Calculated properties

When N1 O1 Sb1 (P3_2) is calculated with r²SCAN (remark: without LO-TO splitting), the highest phonon wavenumber at q = 0 (without LO–TO splitting) is 864 1/cm. When Bi3 Br1 Se4 (C2/m) is calculated with r²SCAN+rVV10 (remark: without LO-TO splitting), the highest phonon wavenumber at q = 0 (without LO–TO splitting) is 197 1/cm. When Cu2Co(AsO4)2 (P-1) is calculated with r²SCAN+U (remark: without LO-TO splitting), the highest phonon wavenumber at q = 0 (without LO–TO splitting) is 858 1/cm. When In1 Ni1 Ru1 Zr1 (F-43m) is calculated with MACE-MPA-0 (machine-learned potential) (remark: without LO-TO splitting), the highest phonon wavenumber at q = 0 (without LO–TO splitting) is 175 1/cm. When ordered Ti0.75Hf0.25Zn (P4/mmm) is calculated with GGA-PBEsol (remark: without LO-TO splitting), the highest phonon wavenumber at q = 0 (without LO–TO splitting) is 254 1/cm. When C1 Cd1 N2 (I-42d) is calculated with PET-OMat-S (machine-learned potential) (remark: without LO-TO splitting), the highest phonon wavenumber at q = 0 (without LO–TO splitting) is 2058 1/cm. When Br1 Cl1 H2 Na4 O2 (Pm) is calculated with GGA-PBEsol (remark: without LO-TO splitting), the highest phonon wavenumber at q = 0 (without LO–TO splitting) is 3623 1/cm. We ran HSE on pseudowollastonite-type SrSiO3 (+1.6% biaxial strain in the (100) plane) (remark: without LO-TO splitting) and found that its highest phonon wavenumber at q = 0 (without LO–TO splitting) is 1143 1/cm. We ran r²SCAN+rVV10 on Co1 Ge1 Te3 (R-3) (remark: without LO-TO splitting) and found that its highest phonon wavenumber at q = 0 (without LO–TO splitting) is 276 1/cm. When Rb1 Sb1 Sn1 (P3m1) is calculated with GGA-PBEsol (remark: without LO-TO splitting), the highest phonon wavenumber at q = 0 (without LO–TO splitting) is 169 1/cm. When O8 Si1 Zr3 (I-42m) is calculated with r²SCAN (remark: without LO-TO splitting), the highest phonon wavenumber at q = 0 (without LO–TO splitting) is 847 1/cm. When Ag2 Ba1 Se3 Sn1 Te1 (P1) is calculated with r²SCAN+rVV10 (remark: without LO-TO splitting), the highest phonon wavenumber at q = 0 (without LO–TO splitting) is 235 1/cm. We ran r²SCAN on AlAsTe (Pca21) (remark: without LO-TO splitting) and found that its highest phonon wavenumber at q = 0 (without LO–TO splitting) is 289 1/cm. We ran GGA-PBEsol on CdMg3Te4 (Pmm2) (remark: without LO-TO splitting) and found that its highest phonon wavenumber at q = 0 (without LO–TO splitting) is 272 1/cm. When Ge1 Zn2 (Fm-3m) is calculated with GGA-PBEsol (remark: without LO-TO splitting), the highest phonon wavenumber at q = 0 (without LO–TO splitting) is 170 1/cm. When Pb3 Se1 Sn2 Te4 (I4mm) (+1.2% uniaxial strain along [100]) is calculated with PET-OMAD-S (machine-learned potential) (remark: without LO-TO splitting), the highest phonon wavenumber at q = 0 (without LO–TO splitting) is 114 1/cm. We ran SevenNet-l3i5 (machine-learned potential) on Co2 Cu1 Ni1 O4 (P2/m) (remark: without LO-TO splitting) and found that its highest phonon wavenumber at q = 0 (without LO–TO splitting) is 627 1/cm. When Mg5TaO6 (C2/m) is calculated with r²SCAN (remark: doubtful: a missing or small moment may come from starting with too little spin, or none; without LO-TO splitting), the highest phonon wavenumber at q = 0 (without LO–TO splitting) is 577 1/cm. We ran SevenNet-l3i5 (machine-learned potential) on Ni2 Rh1 Ti3 (P4/mmm) (remark: without LO-TO splitting) and found that its highest phonon wavenumber at q = 0 (without LO–TO splitting) is 274 1/cm. We ran r²SCAN+D3(BJ) on tetradymite-type Sb2SeTe2 (R-3m) (+4.5% shear strain between [1-100] and [0001]) (remark: without LO-TO splitting) and found that its highest phonon wavenumber at q = 0 (without LO–TO splitting) is 185 1/cm. In the lab, unstrained Sb2SeTe2 (rhombohedral tetradymite-type, R-3m) shows a highest zone-centre phonon of 168 cm⁻¹ (300 K, polarised micro-Raman). When CuRuTeO6 (C2/c) is calculated with r²SCAN (remark: without LO-TO splitting), the highest phonon wavenumber at q = 0 (without LO–TO splitting) is 644 1/cm. We ran GGA-PBEsol on N4 Sc1 Zr4 (I4/m) (remark: without LO-TO splitting) and found that its highest phonon wavenumber at q = 0 (without LO–TO splitting) is 545 1/cm. We ran r²SCAN+U on F1 Mg1 Mn5 O7 (R3m) (remark: without LO-TO splitting) and found that its highest phonon wavenumber at q = 0 (without LO–TO splitting) is 604 1/cm. We ran PET-MAD-S 1.6 (machine-learned potential) on La2ScInN4 (P4/mmm) (remark: without LO-TO splitting) and found that its highest phonon wavenumber at q = 0 (without LO–TO splitting) is 448 1/cm. When ordered Mg0.25Cd0.25Zn0.5Te0.25Se0.75 (Cm) is calculated with GGA-PBEsol (remark: without LO-TO splitting), the highest phonon wavenumber at q = 0 (without LO–TO splitting) is 293 1/cm. When Gd6BiO12 (R-3) is calculated with r²SCAN (remark: without LO-TO splitting), the highest phonon wavenumber at q = 0 (without LO–TO splitting) is 617 1/cm. When TiSnS3Te (P3m1) is calculated with r²SCAN+D3(BJ) (remark: without LO-TO splitting), the highest phonon wavenumber at q = 0 (without LO–TO splitting) is 345 1/cm. We ran N12 on Ag1 Au1 Cl6 (R-3) (-0.5% biaxial strain in the (0001) plane) (remark: without LO-TO splitting) and found that its highest phonon wavenumber at q = 0 (without LO–TO splitting) is 297 1/cm. When Mg3 N1 Sb1 (Pm-3m) is calculated with GGA-PBEsol (remark: without LO-TO splitting), the highest phonon wavenumber at q = 0 (without LO–TO splitting) is 453 1/cm. When Ge1 Li2 O4 Rb2 (P-1) is calculated with r²SCAN (remark: without LO-TO splitting), the highest phonon wavenumber at q = 0 (without LO–TO splitting) is 766 1/cm. We ran PET-OMAD-S (machine-learned potential) on Al1 Ga1 La1 Pb1 Zn1 (P4mm) (remark: doubtful: it relaxed to a cell whose proportions differ from the given one's by over 8%; without LO-TO splitting) and found that its highest phonon wavenumber at q = 0 (without LO–TO splitting) is 319 1/cm. We ran GGA-PBEsol on Ir2 O6 Sr1 (P-31m) (remark: without LO-TO splitting) and found that its highest phonon wavenumber at q = 0 (without LO–TO splitting) is 633 1/cm.